DFT results

C5 Hf1 Si4 (R3m) was studied in PBE (remark: doubtful), where its hole effective mass (harmonic mean over directions) equals 1.519 m_0. Within r2SCAN, Ag1 Ba1 F1 Te1 (P4/nmm) is found to have a hole effective mass (harmonic mean over directions) of 0.523 m_0. half-Heusler LiMgAs (at p = 20 GPa) was studied in MS2, where its hole effective mass (harmonic mean over directions) equals 0.357 m_0. Ag1 As1 F4 (Cmmm) was studied in PBE (remark: doubtful), where its hole effective mass (harmonic mean over directions) equals 1.096 m_0. defect chalcopyrite HgGa2S4 (I-4) was studied in LDA, where its hole effective mass (harmonic mean over directions) equals 0.349 m_0. Within PBEsol, K1 O6 Sc1 Zr2 (Pmm2) (remark: doubtful) is found to have a hole effective mass (harmonic mean over directions) of 2.240 m_0. Mo1 Te4 W1 (P-6m2) was studied in r²SCAN+rVV10 (remark: doubtful), where its hole effective mass (harmonic mean over directions) equals 1.282 m_0. B1 Ga1 P2 (R3m) was studied in PBEsol, where its hole effective mass (harmonic mean over directions) equals 0.260 m_0, its G_Hill equals 80.58 GPa, its isotropic Young's modulus in the Voigt–Reuss–Hill (VRH) scheme equals 194.9 GPa, its stiffness matrix element C11 equals 212.6 GPa and its stiffness matrix element C12 equals 51.94 GPa. Within PBE+D4, Al5 As6 Ga1 (Pmm2) is found to have a hole effective mass (harmonic mean over directions) of 0.199 m_0. SrWSe4 (I41/a) was studied in PBE, where its hole effective mass (harmonic mean over directions) equals 1.137 m_0. C2 Si1 Zr1 (P3m1) (-1.2% strain applied along the [11-20] axis) was studied in PW91, where its hole effective mass (harmonic mean over directions) equals 0.324 m_0. Al1 Ga2 In1 O6 (Cm) (+2% strain applied along the [010] axis) was studied in PBEsol (remark: doubtful), where its hole effective mass (harmonic mean over directions) equals 2.878 m_0. Within r2SCAN, Hf1 O6 Sr2 Zr1 (I4/m) is found to have a hole effective mass (harmonic mean over directions) of 2.314 m_0. Within rev-vdW-DF2, N2 Na1 Ta1 (R-3m) (under biaxial strain of -1.6% in the (11-20) plane) (remark: doubtful) is found to have a hole effective mass (harmonic mean over directions) of 0.375 m_0. Within PBEsol, cubic BaF2 (Fm-3m) is found to have a hole effective mass (harmonic mean over directions) of 3.605 m_0, a G_Hill of 25.95 GPa, an isotropic Young's modulus in the Voigt–Reuss–Hill (VRH) scheme of 68.40 GPa, a stiffness matrix element C11 of 96.69 GPa, a stiffness matrix element C12 of 45.51 GPa and a stiffness matrix element C44 of 26.20 GPa. As measured, it has a shear modulus of 25.5 GPa (fluorite, 298 K, Hill average, pulse superposition), a Young's modulus of 65 GPa (cubic, polycrystal, 293 K), a C11 of 89.15 GPa (cubic, single crystal, 298 K), a C12 of 41.12 GPa (300 K, ultrasonic pulse-echo) and a C44 of 25.3 GPa (frankdicksonite, single crystal, 298 K). antifluorite K2Te was studied in PBE (remark: doubtful), where its hole effective mass (harmonic mean over directions) equals 2.523 m_0. B1 In1 N2 (P-4m2) was studied in MS2, where its hole effective mass (harmonic mean over directions) equals 0.317 m_0. Within LAK, Ca1 Mg1 Te4 (P21/c) is found to have a hole effective mass (harmonic mean over directions) of 0.588 m_0. Within LDA, Br1 Cl5 Cu6 (P31m) is found to have a hole effective mass (harmonic mean over directions) of 0.891 m_0, a G_Hill of 9.36 GPa, an isotropic Young's modulus in the Voigt–Reuss–Hill (VRH) scheme of 26.88 GPa, a maximum zone-centre phonon frequency ω_max of the modelled cell of 288.9 1/cm, a CuCl–CuBr mixing energy (P63mc endmembers as reference) of 1.362 meV per atom and a ν_H of 0.435. Al2 Ga1 N3 (I4/mmm) (+2% strain applied along the [100] axis) was studied in PBE, where its hole effective mass (harmonic mean over directions) equals 0.700 m_0. S1 Se2 Te1 Zn4 (P3m1) (1/1 superlattice) was studied in rev-vdW-DF2, where its hole effective mass (harmonic mean over directions) equals 0.236 m_0. InAl2Sb3 (P3m1) was studied in PBEsol, where its hole effective mass (harmonic mean over directions) equals 0.113 m_0. Al2 Ga2 O8 Sn1 (C2/m) (+2% strain applied along the [001] axis) was studied in PBE, where its hole effective mass (harmonic mean over directions) equals 2.753 m_0, its energy relative to the unstrained structure equals 3.028 meV per atom and its uniaxial stress (tension positive) equals 4.440 GPa. Within PBE, O4 Ta1 Y1 (P-4m2) is found to have a hole effective mass (harmonic mean over directions) of 1.333 m_0.